DFT results

Within PET-OMat-S (machine-learned potential), MgZnSe2 (P-4m2) (+1.5% biaxial strain in the (001) plane) is found to have an atomic volume of 25.6 A^3/atom. Within r2SCAN, Au1 Ni1 Pd1 Sn1 (No. 156) is found to have an enthalpy of formation of -0.05 eV per atom. ordered SrGa3.5Al0.5 (No. 115) was studied in r2SCAN, where its real relative permittivity (n² − k²) at 633 nm equals 5.6 and its ε″(633 nm) equals 31. H at an interstitial site in wolframite-type magnesium tungstate was studied in HSE06 (remark: further charges may be stable), where its donor level (+1/0) above Ev equals 4.08 eV and its donor level (+1/0) below Ec equals 0.77 eV. Within r2SCAN, Cr1 Ga2 Rh1 (No. 225) is found to have an unscreened Drude plasma energy of 4.34 eV, an energy of the lowest plasmon mode of 18.95 eV, an opaque-surface solar absorptance α_sol of 50 %, a visible light transmittance of a 10 nm film of 28 % and an interband ε2 averaged over 800–2500 nm of 20. Within r²SCAN+rVV10, the IrO2(110)–1L phosphorene interface (remark: the sheet didn't stay whole) is found to have an ideal work of separation (unrelaxed) of 2.292 J/m2, an equilibrium interlayer distance deq of 1.369 angstrom, a contact work function of 6.000 eV and a vacuum level with the sheet relative to that without it of -1.622 eV. Within SevenNet-0 (machine-learned potential), LaFeCo2 (R-3m) is found to have a bulk elastic modulus of 73 GPa. Holes in the valence band of Ag1 Er1 Pb1 (No. 189) was studied in r²SCAN + spin-orbit coupling (remark: The undoped crystal's own electrons and holes change the coefficient by 10 μV/K or more up to 10²⁰ per cm³ at 300 K, up to 10²¹ at 600 K and up to 10²¹ at 900 K, and the second set's often at heavier doping and lower temperature too. Those values, of which some even have their sign reversed, hang on the overlap, and on giving electrons and holes the same relaxation time. r2SCAN can close a real gap. In the DFT code and without spin-orbit coupling, HSE06 gives these bands no gap), where its thermoelectric power (TEP) at room temperature with doping of 1e+18 per cubic centimetre equals -13 uV/K, its thermoelectric power (TEP) at room temperature with doping of 1e+19 per cubic centimetre equals -13 uV/K, its thermoelectric power (TEP) at room temperature with doping of 1e+20 per cubic centimetre equals -11 uV/K and its thermoelectric power (TEP) at room temperature with doping of 1e+21 per cubic centimetre equals 28 uV/K. Within r²SCAN+U, KMn(HCO2)3 (No. 15) is found to have a net magnetic moment μ of 0.00 μB per atom. Within SCAN, B2 Cd2 O7 Si1 (No. 113) (remark: doubtful: it includes the strain energy of another functional's geometry) is found to have an enthalpy of formation of -2.35 eV per atom. Within r²SCAN+rVV10, C11H20Cl2GeN2 (Cc) is found to have an electron effective mass at 3° from the c axis of 4.4 m_0, an effective mass of electrons at an angle of 3° to the normal of the (100) plane of 5.3 m_0 and an electron m* (∥ b) of 7.8 m_0. Cd2 Cu1 Ga1 Te4 (No. 82) (temperature: 300) was studied in r²SCAN+rVV10, where its phonon thermal conductivity κph in the direction where it is highest, from the Boltzmann equation with r2SCAN at room temperature equals 4.79 W/m·K, its r2SCAN-BTE orientationally averaged lattice thermal conductivity at room temperature in the isotopically pure limit equals 4.67 W/m·K, its τ_4ph⁻¹/τ_tot⁻¹ for heat-carrying modes (r2SCAN-BTE, T = 300 K) equals 20.4 %, its phonon mean-free-path at a normalised accumulated thermal conductivity of 0.5 at room temperature (Peierls–Boltzmann equation, r²SCAN) equals 156.8 nm, its κ_lat along the a axis at room temperature from the phonon Boltzmann equation in r2SCAN equals 4.79 W/m·K and its b-axis lattice thermal conductivity at room temperature from the Boltzmann transport equation with r2SCAN equals 4.79 W/m·K. Within PBEsol, B2 C2 Ta3 (No. 187) is found to have an enthalpy of formation of -0.68 eV per atom. Within r2SCAN, SrAl2O4 (C2) is found to have a second-order elastic constant C11 of 147 GPa, a second-order elastic constant C12 of 74.3 GPa, a second-order elastic constant C13 of 52.2 GPa, a second-order elastic constant C22 of 135 GPa, a second-order elastic constant C23 of 44.2 GPa and a second-order elastic constant C33 of 150 GPa. Within RPA@r²SCAN, Ba1 Ca1 Cd1 Pd1 (No. 160) is found to have an enthalpy of formation of -0.36 eV per atom. Within r²SCAN+rVV10, ScPt3(110) grown on ZnSnAs2(110) (remark: this method failed a lab check: work of separation) is found to have a work per unit area to separate the interface into two free surfaces of 3.01 J/m2. Within r²SCAN with HSE06 band edges, a Sn/AlSb(110) Schottky junction (remark: this method failed a lab check: a barrier's change between two contacts on one III–V crystal; this method failed a lab check: a barrier's change between two nitrides or other such compounds on Si or Ge) is found to have a barrier height ΦBn of 0.94 eV and a barrier height ΦBp of 0.63 eV. the Ag1 As1 Li2 S4 (100) surface (No. 121) (d_slab = 13.9 Å) was studied in PBEsol, where its E_vac − E_VBM equals 5.68 eV. Within r²SCAN+U, Ni1 O5 Ti2 (No. 63) (absolute temperature 300 K) is found to have a phonon frequency at 50% of cumulative κ_lat (grain size 100 nm) of 101 cm⁻¹ and a phonon frequency at 90% of cumulative κ_lat (grain size 100 nm) of 342 cm⁻¹. Experiment gives Ca1 Nb2 O21 P6 (C2/m) a volume of 14.41 Å³/atom (diffraction). Within r2SCAN, Ca1 Nb2 O21 P6 (No. 12) is found to have an atomic volume of 14.6 A^3/atom. Within r2SCAN, Cu3Au-type Ni3Pt is found to have a near-Fermi-level density of states (DOS, window half-width ≈ 0.2 eV) of 1.261 states/eV per atom, a spin polarization ratio near the Fermi energy of -76.71 %, a polycrystalline shear modulus in the Voigt-Reuss-Hill approximation of 93.46 GPa, a VRH-averaged elastic modulus E of 246.5 GPa, an elastic constant C11 of 324.1 GPa and an elastic constant C12 of 177.7 GPa. tantalum triselenide (No. 11) was studied in r²SCAN + spin-orbit coupling (remark: The undoped crystal's own electrons and holes change the coefficient by 10 μV/K or more up to 10²⁰ per cm³ at 300 K, up to 10²¹ at 600 K and up to 10²¹ at 900 K, and the second set's often at heavier doping and lower temperature too. Those values hang on the overlap, and on giving electrons and holes the same relaxation time. r2SCAN can close a real gap. HSE06 gives these bands no gap), where its undoped conductivity-to-relaxation-time ratio in the third most conductive principal direction at room temperature equals 6.0 ×10¹⁸ per Ω m s, its undoped conductivity-to-relaxation-time ratio in the third most conductive principal direction at 600 K equals 8.1 ×10¹⁸ per Ω m s and its undoped conductivity-to-relaxation-time ratio in the third most conductive principal direction at 900 K equals 9.3 ×10¹⁸ per Ω m s. Ac2 H1 O2 P1 (No. 44) was studied in r²SCAN+D4, where its crystallographic density Dx equals 7.55 g cm⁻³ and its decomposition energy (negative if stable) equals 10 meV/atom. In4 Sn1 (No. 12) was studied in r2SCAN, where its volume-normalized absorption cross section of a small nanosphere in water (400–700 nm) equals 3.8 μm²/μm³ and its volume-normalized absorption cross section of a small nanosphere in water (700–1350 nm) equals 1.1 μm²/μm³.